## Bi<sub>2</sub>DyIO<sub>4</sub> (P4/mmm, #123)
r2SCAN results
remark: without LO-TO splitting
highest Γ-point phonon frequency: 537 cm-1

## Se<sub>3</sub>Zr (P2<sub>1</sub>/m, #11)
r²SCAN+rVV10 results
zirconium 4d occupation number per atom: 2.8
selenium 4p occupation number per atom: 4.3
selenium 4p band centre (filled states only, valence band top at zero): -2.81 eV

## palmierite-type O<sub>8</sub>Sr<sub>3</sub>V<sub>2</sub>
r2SCAN results
atomic volume: 14.1 A^3/atom
measured: volume = 14.10 Å³/atom (diffraction)

## InMn<sub>2</sub>Mo (Fm-3m, #225)
r2SCAN results
atomic volume: 16.2 A^3/atom

## 4M-FSeY, temp. 300 K
r2SCAN results
median mean free path of heat-carrying phonons: 28 nm
median phonon group velocity (heat-carrying modes): 2.0 km s⁻¹
median phonon lifetime (heat-carrying modes): 12 ps

## BaGaPt<sub>2</sub> (Pmmn, #59)
r2SCAN results
single-crystal elastic constant C44: 17.1 GPa
single-crystal elastic constant C55: 12.1 GPa
single-crystal elastic constant C66: 32.7 GPa

## BaInRh (C2/m, #12)
r2SCAN results
PDOS(E<sub>F</sub>) of barium 5d orbitals per eV per atom of Ba: 0.37
PDOS(E<sub>F</sub>) of rhodium 4d orbitals per eV per atom of Rh: 0.50
PDOS(E<sub>F</sub>) of indium 5s orbitals per eV per atom of In: 0.050
PDOS(E<sub>F</sub>) of indium 5p orbitals per eV per atom of In: 0.71

## CrB-type SiY, [010] axis strained uniaxially by -3%
CHGNet 0.3.0 (machine-learned potential) results
frequency of the lowest Γ-point optical mode (negative values denote imaginary frequencies): 72.61 cm-1

## B<sub>2</sub>CLaPt<sub>2</sub> (I4/mmm, #139)
r2SCAN results
La-site V<sub>zz</sub>: 4.60 ×10²¹ V/m²
EFG asymmetry parameter η at the La site: 0.00
La NQCC (absolute value): 22.9 MHz
frequency of the uppermost La NQR line: 4.91 MHz
EFG asymmetry parameter η at the B site: 0.00

## C<sub>6</sub>K<sub>2</sub>N<sub>6</sub>Pt (P-31m, #162), hole carriers
r²SCAN with spin–orbit coupling results
remark: The holes are so heavy that they may hop rather than move in bands, which the calculation assumes
thermopower at room temperature for a doping level of 1e+18 cm⁻³: 746 μV K⁻¹
thermopower at room temperature for a doping level of 1e+19 cm⁻³: 547 μV K⁻¹
thermopower at room temperature for a doping level of 1e+20 cm⁻³: 348 μV K⁻¹
thermopower at room temperature for a doping level of 1e+21 cm⁻³: 140 μV K⁻¹

## C<sub>5</sub>H<sub>9</sub>LuN<sub>2</sub>O<sub>8</sub> (C222<sub>1</sub>, #20)
r²SCAN+rVV10 results
Lu NQCC (absolute value): 738 MHz
frequency of the uppermost Lu NQR line: 144 MHz

## MgN<sub>4</sub>Si<sub>2</sub>Zn (P2<sub>1</sub>, #4)
HSE06 results
atomic volume: 10.4 A^3/atom